When chalcopyrite MgSiAs2 in I-42d is calculated with GGA-PBEsol, the calculated bandgap is 1.06 eV. In experiments on it, the optical gap is 1.83 eV (at an unstated temperature). When VSCl in P2₁/m, no. 11 is calculated with HSE, the calculated bandgap is 1.48 eV. We ran r²SCAN on GaAu₂Mg₃ in Immm, no. 71 and found that its calculated bandgap is 0.00 eV. We ran GW (G₀W₀@r2SCAN) on HfGeTe4 in Cmc21 and found that its calculated bandgap is 0.84 eV. Experiment gives it an optical gap of 0.6 eV (assuming an indirect gap, at room temperature, from a Tauc plot of absorption). When ordered Ba₀.₁₂₅Sr₀.₇₅Ca₀.₁₂₅ in Pm-3, no. 200 is calculated with r²SCAN, the calculated bandgap is 0.00 eV. When ordered Ba₀.₃₇₅Ca₀.₆₂₅ in P4mm, no. 99 is calculated with r²SCAN, the calculated bandgap is 0.00 eV. When GaCu₃BaS₄ in P3₂21, no. 154 is calculated with HSE, the calculated bandgap is 2.36 eV. Measurements on GaCu3BaS4 (P3221) find a band gap of 2.2 eV (UV-vis diffuse reflectance). We ran HSE on Na2Li4AcScP4 in C2/m and found that its calculated bandgap is 1.16 eV. When C3H14FGe2InN2O7 in P-1 is calculated with HSE, the calculated bandgap is 5.23 eV. We ran r²SCAN on AgNiTi₄ in P4/mmm, no. 123 and found that its calculated bandgap is 0.00 eV. We ran HSE06+D3(BJ) on matlockite-type BiOI and found that its calculated bandgap is 2.24 eV. When it is measured, the band gap is 1.86 eV. We ran QSGW on ordered Ga₀.₂₅Al₀.₇₅P in Pmm2, no. 25 (-1.5% biaxial strain in the (100) plane) and found that its calculated bandgap is 2.25 eV. When Au₄Ti in I4/m, no. 87 (-2% biaxial strain in the (001) plane) is calculated with HSEsol, the calculated bandgap is 0.00 eV. We ran vdW-DF3-opt1 on tetragonal HfO₂ (at 5 GPa) and found that its calculated bandgap is 4.59 eV. Experiment gives HfO2 (phase not stated) at ambient pressure a band gap of 5.65 eV (indirect). We ran HSE06+D3(BJ) on C₂H₂N₆O₄ in P2₁/c, no. 14 (at 4.5 GPa) and found that its calculated bandgap is 4.69 eV. We ran HSE on Co₆BaAs₂ in P4/mmm, no. 123 and found that its calculated bandgap is 0.00 eV. We ran HSE on AlMnAg₂Se₄ in I-4, no. 82 and found that its calculated bandgap is 0.00 eV. We ran HSE on Li₂GeF₆ in P-31m, no. 162 (on the lattice of Li2SnF6) and found that its calculated bandgap is 8.56 eV. When Y₂GeMoO₈ in I-4, no. 82 is calculated with GW (G₀W₀@r2SCAN), the calculated bandgap is 4.61 eV. We ran HSE on Ba₁₂Sr₄Ca₇GeMo₈O₄₈ in Cm, no. 8 and found that its calculated bandgap is 1.67 eV. When Ir₃Sn₄O₁₄ in Cmmm, no. 65 is calculated with r²SCAN, the calculated bandgap is 0.00 eV. When Pt₃Ru in Pm-3m, no. 221 is calculated with GGA-PBEsol, the calculated bandgap is 0.00 eV. When Al₂Cs₂Si₃O₁₀ in Fdd2, no. 43 is calculated with HSE, the calculated bandgap is 6.58 eV. When Be2Zn3S3Te2 in R3m (+1.8% shear strain between [0001] and [1-100]) is calculated with HSE, the calculated bandgap is 1.49 eV. We ran r²SCAN on YNi2In4 in I4/mmm and found that its calculated bandgap is 0.00 eV. When TaSrRbO₄ in P2₁/m, no. 11 is calculated with HSE, the calculated bandgap is 5.54 eV. We ran HSE on Zn₂Rb₂Se₂S in C2/m, no. 12 and found that its calculated bandgap is 2.79 eV. We ran r2SCAN+rVV10 on AlV in Cm, no. 8 and found that its calculated bandgap is 0.00 eV. We ran HSE on PbKPS₄ in Pnma, no. 62 and found that its calculated bandgap is 3.23 eV. We ran DD-RSH-CAM on HfSrO₃ in R-3c, no. 167 and found that its calculated bandgap is 7.09 eV. As measured, HfSrO3 (cubic perovskite, Pm-3m) has a band gap of 6.1 eV. When MgCaBaF₆ in P-31c, no. 163 is calculated with HSE, the calculated bandgap is 8.87 eV. When MgBi₂S₄ in Fd-3m, no. 227 is calculated with r2SCAN+rVV10, the calculated bandgap is 1.98 eV.